{"compound": "K4BeP2", "space_group": "No. 166", "system": "P-site O, in the growth environment that most promotes this defect", "method": "r2SCAN+rVV10 with HSE06 band edges", "formation energy ΔE_f with the Fermi level at the center of the bandgap [eV]": 1.18}
{"compound": "KGaSiS4", "space_group": "No. 82", "method": "GGA-PBEsol", "hole conductivity effective mass (directional harmonic mean) [m_0]": 1.666, "Hill shear modulus [GPa]": 13.95, "aggregate Young's modulus Y (VRH) [GPa]": 35.23, "second-order elastic constant C11 [GPa]": 54.20, "second-order elastic constant C12 [GPa]": 13.70}
{"compound": "HfAl4GeSb", "space_group": "No. 25", "method": "r²SCAN", "formation energy from the elements [eV atom⁻¹]": -0.14}
{"compound": "Mg2AgAl3", "space_group": "No. 166", "method": "r²SCAN", "remark": "metallic, and in good metals electrons carry most of the heat", "Pugh's ductility index (B/G)": 2.68, "longitudinal wave velocity [km/s]": 5.53, "transverse elastic wave velocity v_t [km/s]": 2.76, "average elastic wave velocity v_m [km/s]": 3.10, "T_D [K]": 350, "minimum phonon thermal conductivity [W m⁻¹ K⁻¹]": 0.89}
{"compound": "GdTl", "space_group": "P4/mmm", "system": "(100) surface, ending in half a plane of Gd over Tl", "method": "r²SCAN", "outward shift δz of outer Gd atoms with respect to mid-slab [Å]": -0.25}
{"compound": "silicon phosphide", "system": "two-dimensional (2D) nanosheet, bilayer, 180° twist, P above a hollow site", "method": "rVV10", "interlayer binding energy of the bilayer [J m⁻²]": 0.359}
{"compound": "CuAlGeS4", "space_group": "I-4", "system": "electrons", "method": "HSE06 with spin–orbit coupling", "(S²σ/τ)_max at T = 300 K subject to abs(S) ≥ 100 μV/K [×10¹⁰ W/(m K² s)]": 5.3}
{"compound": "Na3Cd2AsO6", "space_group": "C2/m", "system": "O vacancy, site 4i at 0.29 0 0.7", "method": "DD-RSH-CAM", "remark": "further charges may be stable", "double donor level (+2/+1) above E_v [eV]": 3.30, "double donor level (+2/+1) below E_c [eV]": 1.27, "donor level (+1/0) above E_v [eV]": 3.47, "donor level (+1/0) below E_c [eV]": 1.11}
{"compound": "K6AuBr5", "space_group": "No. 12", "method": "r2SCAN+rVV10 shifted to the HSE06 gap", "long-wavelength refractive index": 1.72, "electronic dielectric constant": 2.95, "refractive index at a wavelength of 589 nm": 1.76, "long-wavelength Δn": 0.000, "birefringence at 589 nm": 0.000, "V_d": 21}
{"compound": "Co2AlO4", "space_group": "Imma", "method": "r2SCAN+U", "band-gap shift per unit pressure [meV/GPa]": 1.9, "computed volumetric deformation potential of the energy gap [eV]": -0.40, "computed volume deformation potential of the minimum direct band gap [eV]": -0.47, "volume dependence of the magnetic moment, ∂ln m/∂ln V": 1.20, "incompressibility K [GPa]": 212}
{"compound": "Zr5TaSi4", "space_group": "P4/m", "method": "LDA+SOC", "DOS near E_F (about ±0.2 eV) [states/eV per atom]": 0.647}
{"compound": "Na2HfSi2O7", "space_group": "No. 2", "system": "Hf antisite on the Si site, on the 2i (0.19, 0.56, 0.66) site", "method": "DD-RSH-CAM", "double acceptor level (-1/-2) above E_v [eV]": 8.23, "double acceptor level (-1/-2) below E_c [eV]": 0.56}
{"compound": "C7H5IO2", "space_group": "P21", "system": "at 4.5 GPa", "method": "rMGGAC", "remark": "doubtful", "conduction-band effective mass [m_0]": 1.93}
{"compound": "Tb3Ru2Ge3", "space_group": "Cmcm", "system": "(100) surface, ending in Tb3Ru2Ge3 over Tb3Ru2Ge3", "method": "r²SCAN", "γ_surf [J m⁻²]": 1.70}
{"compound": "carbon dioxide", "space_group": "No. 166", "system": "at 1 gigapascals", "method": "rVV10", "average volume per atom [Å3/atom]": 12.8, "measured": "CO2 (Pa-3) at ambient pressure: volume 14.82 Å³/atom (150 K, diffraction)"}
{"compound": "Ca2Ir3AuGe4", "space_group": "No. 115", "system": "neutral Ca monovacancy, calculated in a cell of 40 atoms", "method": "DFT-LDA", "DOS near E_F (about ±0.4 eV) [states/eV per atom]": 0.564}
{"compound": "CaHgGe", "space_group": "Pnma", "system": "(101) surface", "method": "r2SCAN+rVV10", "γ_surf [J m⁻²]": 0.80}
{"compound": "Mo2Sn2SeS7", "space_group": "Pm", "method": "r2SCAN+rVV10", "theoretical density [g/cm^3]": 4.808, "average distance from each atom to its closest neighbor [Å]": 2.461, "lattice parameter a [Å]": 6.228, "b [Å]": 3.392, "cell parameter along the c axis [Å]": 11.98, "β (conventional cell) [degrees]": 90.03}
{"compound": "Rb2KNi2F7", "space_group": "No. 139", "method": "r2SCAN+U", "distance between the nearest nickel and fluorine atoms [Å]": 2.00, "distance between the nearest potassium and fluorine atoms [Å]": 2.83, "distance between the nearest rubidium and fluorine atoms [Å]": 2.85}
{"compound": "ordered Ge0.9375Si0.0625", "space_group": "No. 42", "system": "Ge-site Ga (site 4 of 5), 1 out of 30", "method": "r²SCAN", "substitution energy [eV]": 0.12}
{"compound": "Mg3Zr2Ga3", "space_group": "Pmmm", "method": "r²SCAN", "CIELAB lightness": 78, "CIE 1976 a* coordinate": -2, "colour coordinate b*": 0.00, "CIE 1976 a,b chroma": 2}
{"compound": "Cs2Ru4As3P", "space_group": "Amm2", "method": "r²SCAN", "average volume per atom [Å3/atom]": 24.2}
{"compound": "H3F2", "space_group": "No. 1", "system": "at 4.5 gigapascals", "method": "rVV10", "lowest zone-centre optic mode frequency (negative when imaginary) [cm^-1]": 59.97}
{"compound": "Sr3Ga2O6", "space_group": "No. 139", "system": "(001) facet, terminated by O over Sr, from the bulk band edges", "method": "r²SCAN", "surface ionisation energy [eV]": 4.26}